Calculated properties

We ran DFT-r2SCAN on Ba₃Lu₄O₉ in R3 (at 300 kelvin) and found that its cubic forces at classical thermal displacements percent of harmonic is 15, its four phonon percent of heat carrying phonons scattering is 10 and its tunnelling percent of conductivity is 31.

We ran DFT-r2SCAN on ScNiSn in Pnma and found that its absorption of a small sphere in water (400 to 700 nm) is 16 μm²/μm³ and its absorption of a small sphere in water (700 to 1350 nm) is 6.7 μm²/μm³.

When CuAu(101) on CaF2(110) (fluorite structure) is calculated with r²SCAN+rVV10 with HSE06 band edges, the electron barrier is 4.61 eV.

When TaNiP in Pnma is calculated with DFT-r2SCAN, the mean on site force constant (Ta) is 226 N/m, the mean on site force constant (Ni) is 145 N/m and the mean on site force constant (P) is 232 N/m.

We ran DFT-r2SCAN on TbRu2CP in Cmcm and found that its elastic constant (C11) is 279 GPa, its elastic constant (C12) is 154 GPa, its elastic constant (C13) is 134 GPa, its elastic constant (C22) is 383 GPa, its elastic constant (C23) is 135 GPa and its elastic constant (C33) is 357 GPa.

We ran r²SCAN+rVV10 on Tl₂Ag₂PaSe₄ in C2/m and found that its sizes of spin moments (with spin-orbit coupling, Pa) is 0.90 μB.

We ran DFT-r2SCAN on MoMnNi2 in I4/mmm and found that its elastic constant (C11) is 235 GPa, its elastic constant (C12) is 163 GPa, its elastic constant (C13) is 160 GPa, its elastic constant (C33) is 306 GPa, its elastic constant (C44) is 141 GPa and its elastic constant (C66) is 145 GPa.

When Li₂IrAgH₆ in P-3m1 is calculated with r²SCAN shifted to the HSE06 gap, the onset of direct absorption at 1 per μm is 3.82 eV, the computed onset above band gap is 0.78 eV, the onset of direct absorption at 10 per μm is 4.81 eV, the direct absorption at 589 nm is 0.00 per μm and the efficiency of an ideal solar cell 0.5 μm thick by direct absorption is 0.2 %.

We ran LMBJ on beta-cristobalite SiO2 in I-42d and found that its computed band gap is 9.5 eV. Experiment gives SiO2 (P3121) a band gap of 8.6 eV (XPS valence edge plus core-level electron energy loss onset).

We ran PET-OMat-S (machine-learned potential) on SrLiSb in P-6m2 and found that its bulk modulus is 31 GPa.

When Na3ReO5 in P3121 is calculated with DFT-r2SCAN (remark: signs depend on the cell's orientation), the second-harmonic coefficient (d11) is 0.48 pm/V.

When a (100)-oriented In₂AlAsSb₂ surface in I-4m2 (8.8 Å thick film) is calculated with r²SCAN+rVV10, the surface energy is 0.6 J/m2.

We ran DFT-r2SCAN on galena (PbS) in Fm-3m and found that its computed band gap is 0.7 eV. In the lab, it shows a band gap of 0.41 eV (direct).

We ran r²SCAN+rVV10 on melt-quenched amorphous Si/Zr-doped HfO₂ (10 cation % Si and 9 cation % Zr) (remark: a learned potential made the glass; this method failed its lab check; its conductivities tend to be low) and found that its Allen-Feldman thermal conductivity (100 K) is 0.400 W/(m K), its Allen-Feldman thermal conductivity (150 K) is 0.556 W/(m K), its Allen-Feldman thermal conductivity (200 K) is 0.674 W/(m K), its Allen-Feldman thermal conductivity (250 K) is 0.762 W/(m K), its Allen-Feldman thermal conductivity (400 K) is 0.903 W/(m K) and its Allen-Feldman thermal conductivity (500 K) is 0.948 W/(m K).

We ran r²SCAN+rVV10 on InS in R3m and found that its mean on site force constant (In) is 141 N/m and its mean on site force constant (S) is 126 N/m.

When Mg12IrIn6 in R-3 is calculated with DFT-r2SCAN, the field gradient Vzz (In) is 6.22 ×10²¹ V/m², the field gradient's asymmetry (In) is 0.56, the quadrupole coupling size (In) is 116 MHz and the highest NQR line (In) is 18.8 MHz.

When SrMg₉Ir₂ in I4₁/amd is calculated with DFT-r2SCAN, the absorption of a small sphere in water (400 to 700 nm) is 19 μm²/μm³ and the absorption of a small sphere in water (700 to 1350 nm) is 4.5 μm²/μm³.

We ran DFT-r2SCAN on Ca₃Al₂Si₄ in C2/m and found that its plasma frequency is 1.06 eV, its rms Fermi velocity is 4.11 ×10⁵ m/s, its resistivity times mean free path is 193 ×10⁻¹⁶ Ω m², its lowest plasma frequency is 0.56 eV, its highest plasma frequency is 1.44 eV and its resistivity times mean free path along best axis is 118 ×10⁻¹⁶ Ω m².

We ran DFT-r2SCAN on CaRhGe₃ in I4mm (remark: metallic, and in good metals electrons carry most of the heat) and found that its electronic thermal conductivity by Wiedemann Franz at 300 K is 23 W/(m K), its bulk over shear modulus is 2.83, its longitudinal sound speed is 4.70 km/s, its transverse sound speed is 2.30 km/s, its mean sound speed is 2.59 km/s, its Debye temperature is 287 K and its minimum lattice thermal conductivity is 0.72 W/(m K).

We ran DFT-HSE06 on Ba₂FeF₆ in I4/mmm (FM) and found that its computed band gap is 3.8 eV.

We ran DFT-r2SCAN on YNiP₂ in I-4m2 (remark: metallic, and in good metals electrons carry most of the heat) and found that its electronic thermal conductivity by Wiedemann Franz at 300 K is 35 W/(m K), its bulk over shear modulus is 1.49, its longitudinal sound speed is 6.80 km/s, its transverse sound speed is 4.05 km/s, its mean sound speed is 4.48 km/s, its Debye temperature is 523 K and its minimum lattice thermal conductivity is 1.3 W/(m K).

When CaCuSb in P63/mmc is calculated with DFT-r2SCAN, the density of states within about 0.2 eV of the Fermi level is 0.121 states/eV per atom.

We ran DFT-r2SCAN on Ca₂IrPdN in P4/mmm and found that its mean Bader charge (Ca) is 1.41 e, its mean Bader charge (Ir) is -0.29 e, its mean Bader charge (Pd) is -1.16 e and its mean Bader charge (N) is -1.36 e.

When CaZnSiGeN₄ in I-4 ((001)-plane biaxial strain: +1%) is calculated with DFT-HSE06, the computed smallest direct gap is 3.879 eV, the energy relative to the unstrained cell is 0.932 meV/atom and the mean in-plane stress, positive in tension is 1.302 GPa.